[HSE06] Cd2As3I (No. 15): computed bandgap = 1.4 eV
[r2SCAN+rVV10] SrThSnTe4 (No. 24): E_f = -1.2 eV per atom
[PBEsol] YPd2Ge2 (I4/mmm): full-QHA αV/3 at room temperature (PBEsol) = 13.6 10⁻⁶/K, PBEsol share of the thermal expansion from γ > 0 modes offset by γ < 0 modes at room temperature = 0.0 %
[PBEsol] zinc-blende cadmium sulphide (No. 216), at a pressure of 8 GPa: atomic volume = 22 Å³ per atom [measured: CdS (F-43m) at ambient pressure: volume 24.81 Å³/atom (diffraction)]
[r2SCAN] Sm3WO6(BO3) (No. 173) (remark: 4f moments left out): total magnetic moment per atom = 0.0 μ_B/atom
[PBEsol with the coupling to phonons] Ti2MoGeC2 (No. 194): Sommerfeld coefficient = 9.71 mJ/(mol K²)
[MACE-MPA-0 (machine-learned potential)] NiCu2Pt (F-43m): lowest zone-center optical phonon frequency (negative if imaginary) = 133.5 cm^-1
[HSE06] Cs3CdI5 (I4/mcm): computed Eg^dir = 3.93 eV
[PBE] La2Cr3Au9 (P-4m2): total magnetic moment per atom = 0.3 μ_B/atom
[HSE06@PBE] B1 magnesium selenide, -0.75% uniaxial strain parallel to [110]: computed bandgap = 2.6 eV [measured: unstrained MgSe (zinc blende, F-43m): band gap 4.05 eV (300 K)]
[HSE06] TlTaKrCl6 (F-43m): computed Eg^dir = 3.91 eV
[r2SCAN] Ba5Ca3Nb9O27 (R3): atomic volume = 14 Å³ per atom